r²SCAN with spin–orbit coupling gives Cu2F8Sr [I422] (remark: The holes are so heavy that they may hop rather than move in bands, which the calculation assumes) a undoped Seebeck coefficient (900 K) of -120 μV/K.

HSE gives O4Y2 [C2/m] a calculated least direct gap of 5.87 eV, a calculated band gap with spin-orbit coupling of 5.66 eV, a density of 5.22 g/cm³ and an energy above competing phases of 27 meV/atom.

r²SCAN predicts that Pt2SSe [P-4m2] has a largest longitudinal e of 0.09 C/m², a largest longitudinal d of 2.2 pC/N, a largest shear d of 5.8 pC/N, a size of hydrostatic d of 0.0 pC/N, a largest longitudinal g of 16.4 mV m/N and a largest thickness coupling k2 of 0.0 %.

In the lab, Au5Sn (R32) shows a volume of 17.88 Å³/atom (diffraction). GGA-PBEsol gives Au5Sn [R32] a volume of 18 Å³/atom.

r²SCAN predicts that Pd4S [P-421c] has a reflectance (450 nm) of 46 %, a reflectance (550 nm) of 44 %, a reflectance (633 nm) of 50 % and a reflectance (650 nm) of 51 %.

r²SCAN with HSE06 band edges predicts that a Cl_{O} center in MgO6Pt3 [Cmmm] (4j site at (0, 0.15, 0.5), in equilibrium with the host's decomposition products) (remark: further charges may be stable) has a formation energy with Fermi level in mid gap of 3.18 eV.

r²SCAN+rVV10 gives amorphous C83Si17 at 2.499 g/cm³ (remark: a learned potential made the glass) a pressure of -1.1 GPa.

Measurements on Ti2N (P42/mnm) find a formation enthalpy of -397.4 kJ/mol (handbook value quoted as experimental). r²SCAN predicts that ε-dititanium nitride has a formation energy of -1.5 eV/atom.